[MS2] 3C-SiC (F-43m), +1.2% uniaxial strain along [110]: hole mass (harmonic mean over directions) = 0.499 m_e, energy relative to the unstrained cell = 2.141 meV/atom, uniaxial stress, positive in tension = 5.634 GPa; vs measured: unstrained SiC (3C, F-43m): hole mass = 0.45 m_e
[r2SCAN] CaGeN2 (R-3m): hole mass (harmonic mean over directions) = 0.849 m_e
[rSCAN] BeZnS₂ (P3m1), -2% [0001] uniaxial strain: hole mass (harmonic mean over directions) = 0.596 m_e, energy relative to the unstrained cell = 3.985 meV/atom, uniaxial stress, positive in tension = -3.646 GPa
[PBEsol] GdGa₂AlO₆ (Cm) (remark: doubtful): hole mass (harmonic mean over directions) = 2.268 m_e
[PBEsol] Rb₂TiCl₄Br₂ (Imm2) (remark: doubtful): hole mass (harmonic mean over directions) = 0.938 m_e
[LDA] InP, under biaxial strain of -0.75% in the (001) plane: hole mass (harmonic mean over directions) = 0.092 m_e; vs measured: unstrained InP (F-43m): hole mass = 0.64 m_e (density-of-states)
[r2SCAN] GeSi₇C₈ (P3m1), under uniaxial strain of +2% in the [0001] direction, other dimensions fixed: hole mass (harmonic mean over directions) = 0.575 m_e, energy relative to the unstrained cell = 7.129 meV/atom, uniaxial stress, positive in tension = 10.67 GPa
[PBEsol] NaCl-type CaSe, at 3 gigapascals: hole mass (harmonic mean over directions) = 0.364 m_e, shear modulus (Hill average) = 39.14 GPa, Young's modulus (Hill average) = 97.33 GPa, elastic constant C11 = 149.2 GPa, elastic constant C12 = 20.27 GPa
[PBE+D3(BJ)] B₃PN₂ (Imm2) (remark: doubtful): hole mass (harmonic mean over directions) = 0.345 m_e
[r2SCAN] GeSiO₄ (I4̄) (remark: doubtful): hole mass (harmonic mean over directions) = 5.635 m_e
[PBE] alpha-TeO₂, -3.6% [110] uniaxial strain: hole mass (harmonic mean over directions) = 1.690 m_e
[PW91] NaYSe₂ (R3̄m): hole mass (harmonic mean over directions) = 0.431 m_e
[LDA] Li2O (Pn-3m): hole mass (harmonic mean over directions) = 2.100 m_e
[LDA] cinnabar-type HgTe: hole mass (harmonic mean over directions) = 0.946 m_e; vs measured: HgTe (F-43m): hole mass = 0.5 m_e (density-of-states)
[rev-vdW-DF2] PbFCl-type BaFI (remark: doubtful): hole mass (harmonic mean over directions) = 0.942 m_e
[mBJ] CaZnO₂ (I4₁/amd) (remark: doubtful): hole mass (harmonic mean over directions) = 1.862 m_e
[r2SCAN] BN (Fmm2): hole mass (harmonic mean over directions) = 0.940 m_e
[SCAN] TiGeSi₂O₈ (P3m1): hole mass (harmonic mean over directions) = 1.889 m_e
[r2SCAN] Al₃PAs₂ (I4̄m2): hole mass (harmonic mean over directions) = 0.298 m_e
[optB88-vdW] AlScIn₂N₄ (I4̄m2): hole mass (harmonic mean over directions) = 0.855 m_e
[PBEsol] Y₅Sc₃In₄N₁₂ (I4̄m2): hole mass (harmonic mean over directions) = 0.311 m_e, energy of mixing from Sc2InN3 and Y2InN3 in the P4/mmm structure = 25.87 meV/atom
[r2SCAN] LiAgTa2O6 (R32): hole mass (harmonic mean over directions) = 1.920 m_e, shear modulus (Hill average) = 80.86 GPa, Young's modulus (Hill average) = 208.4 GPa, highest zone-centre vibration of the computed cell = 917.1 cm⁻¹, Poisson's ratio (Hill average) = 0.289, longitudinal speed of sound in a polycrystal = 5.732 km/s
[revPBE+SOC] cubic CsPbBr3 (Pm-3m), at 3 GPa: hole mass (harmonic mean over directions) = 0.081 m_e; vs measured: CsPbBr3 (Pnma) at ambient pressure: hole mass = 0.26 m_e (angle-resolved photoelectron spectroscopy)
[PBEsol] RbKNb₂O₆ (P4mm), 1:1 superlattice (remark: doubtful): hole mass (harmonic mean over directions) = 1.601 m_e
[PBEsol+D3(BJ)] beta-SbO2 (C2/c), +1.6% uniaxial strain along [001], other dimensions held (remark: doubtful): hole mass (harmonic mean over directions) = 2.428 m_e
[PBEsol] Al₂BP₃ (I4̄m2), under uniaxial strain of +1% in the [100] direction, other dimensions fixed: hole mass (harmonic mean over directions) = 0.332 m_e, energy relative to the unstrained cell = 0.982 meV/atom, uniaxial stress, positive in tension = 1.838 GPa
[PBE] MgCdTe₂ (P4̄m2): hole mass (harmonic mean over directions) = 0.283 m_e, energy of mixing from CdTe and MgTe in the F-43m structure = 2.590 meV/atom
[LDA (VWN)] CaZn₂P₂ (P3̄m1), -1% [0001] uniaxial strain: hole mass (harmonic mean over directions) = 0.215 m_e
[revPBE] low quartz (SiO₂) (remark: doubtful): hole mass (harmonic mean over directions) = 3.381 m_e
[PBE+D4] defect chalcopyrite ZnGa2Se4 (I-4): hole mass (harmonic mean over directions) = 0.277 m_e
[PBE+D3(BJ)] Mg₂ZnO₃ (I4/mmm), +2.25% equibiaxial strain in (001), other strain components zero: hole mass (harmonic mean over directions) = 0.900 m_e, energy relative to the unstrained cell = 10.28 meV/atom, mean in-plane stress, positive in tension = 7.572 GPa
[revPBE] O3-NaRhO2 (R-3m), -4.5% biaxial strain in the (0001) plane, other dimensions held: hole mass (harmonic mean over directions) = 3.064 m_e, energy relative to the unstrained cell = 52.07 meV/atom, mean in-plane stress, positive in tension = -17.27 GPa